Calculated properties

anisotropic Eliashberg theory in PBEsol gives AcAgBi2 [P4/nmm] a superconducting temperature by anisotropic Eliashberg theory of 0.6 K. anisotropic Eliashberg theory in PBEsol predicts that RhPt4SnP [P4/mmm] has a superconducting temperature by anisotropic Eliashberg theory of 0.0 K. As measured, LaRh3B2 (P6/mmm) has a superconducting temperature of 2.82 K (CaCu5 type). anisotropic Eliashberg theory in PBEsol predicts that LaRh3B2 [P6/mmm] has a superconducting temperature by anisotropic Eliashberg theory of 6.2 K. anisotropic Eliashberg theory in PBEsol gives CsCl-type RhMg [Pm3̄m, cubic] a superconducting temperature by anisotropic Eliashberg theory of 0.0 K. anisotropic Eliashberg theory in PBEsol predicts that Mg2Cd [Cmcm] has a superconducting temperature by anisotropic Eliashberg theory of 0.0 K. anisotropic Eliashberg theory in PBEsol predicts that the Lu-Y-Rh compound LuYRh₂ [Fm3̄m, cubic] has a superconducting temperature by anisotropic Eliashberg theory of 0.0 K. anisotropic Eliashberg theory in PBEsol gives ScTe (scandium telluride) [P4/nmm, tetragonal] a superconducting temperature by anisotropic Eliashberg theory of 0.4 K. anisotropic Eliashberg theory in PBEsol gives Hf₂S (hafnium sulfide) [P6₃/mmc, hexagonal] a superconducting temperature by anisotropic Eliashberg theory of 0.0 K. As measured, PdH (phase not stated) has a superconducting temperature of 8.8 K (H-implanted Pd, H/Pd ratio 1.0). anisotropic Eliashberg theory in PBEsol gives PdH [R3m] a superconducting temperature by anisotropic Eliashberg theory of 38.0 K. anisotropic Eliashberg theory in PBEsol predicts that Ag5AlO2 [P-3m1] has a superconducting temperature by anisotropic Eliashberg theory of 0.0 K. anisotropic Eliashberg theory in PBEsol gives Ti3GeC2 [P63/mmc] a superconducting temperature by anisotropic Eliashberg theory of 0.0 K. Experimentally, BaSn5 (P6/mmm) has a superconducting temperature of 4.4 K (roughly, by magnetisation and heat capacity, on a single crystal). anisotropic Eliashberg theory in PBEsol gives BaSn5 [P6/mmm] a superconducting temperature by anisotropic Eliashberg theory of 3.2 K. As measured, LaRu2P2 (I4/mmm) has a superconducting temperature of 4.4 K (single crystal, onset, electrical resistivity). anisotropic Eliashberg theory in PBEsol gives LaRu2P2 [I4/mmm] a superconducting temperature by anisotropic Eliashberg theory of 4.2 K. anisotropic Eliashberg theory in PBEsol predicts that Ca₂HfTaN₄ (calcium hafnium tantalum nitride) [R3̄m, rhombohedral] has a superconducting temperature by anisotropic Eliashberg theory of 9.5 K. anisotropic Eliashberg theory in PBEsol gives NaCuAs [P4/nmm] a superconducting temperature by anisotropic Eliashberg theory of 0.0 K. anisotropic Eliashberg theory in PBEsol gives the Zr-Nb-Zn compound Zr₃Nb₄Zn [P4/mmm, tetragonal] a superconducting temperature by anisotropic Eliashberg theory of 8.4 K.